r²SCAN+U gives CaNiTc2O6 [No. 146] a V/N of 11.2 Å^3/atom.
SevenNet-l3i5+D3(BJ) (machine-learned potential) gives 2H-PbI2 a V/N of 42.0 Å^3/atom. Experimentally, it has a volume of 41.79 Å³/atom (diffraction).
PBEsol gives LiLuOF2 [No. 57] a V/N of 11.5 Å^3/atom.
PET-OMAD-S (machine-learned potential) gives CuAuSn [No. 139] a V/N of 17.7 Å^3/atom.
r²SCAN+U gives Sr2GaCrO5 [Ima2] a V/N of 13.2 Å^3/atom.
PBEsol predicts that YTe [No. 187] has a V/N of 28.4 Å^3/atom. When YTe (Fm-3m) is measured, the volume is 28.30 Å³/atom (diffraction).
PBE gives Mo3Rh [Pm-3n] a V/N of 15.4 Å^3/atom.
LDA gives hcp Cd a V/N of 20.3 Å^3/atom. Experiment gives it a volume of 21.59 Å³/atom (diffraction).
RPBE predicts that osbornite (TiN) has a V/N of 9.8 Å^3/atom. Experimentally, it has a volume of 9.49 Å³/atom (diffraction).
PBE+D3(BJ) gives GaBP2 [No. 160] a V/N of 15.6 Å^3/atom.
r2SCAN gives BaCu2As4 [No. 139] (NSP calculation) a V/N of 22.6 Å^3/atom.
r²SCAN+rVV10 gives KNaTe [No. 62] a V/N of 33.2 Å^3/atom. As measured, it has a volume of 33.78 Å³/atom (diffraction).
r2SCAN predicts that V3O7 [No. 8] has a V/N of 11.0 Å^3/atom.
r²SCAN+rVV10 gives NdN [Fm-3m] a V/N of 17.1 Å^3/atom. Experiment gives it a volume of 16.90 Å³/atom (diffraction).
PBEsol+D3(BJ) gives wurtzite GaN [No. 186] (at 8 gigapascals) a V/N of 11.3 Å^3/atom. Experiment gives GaN (P63mc) at ambient pressure a volume of 11.52 Å³/atom (diffraction).
r2SCAN predicts that BaMo2N4 [No. 82] has a V/N of 19.9 Å^3/atom.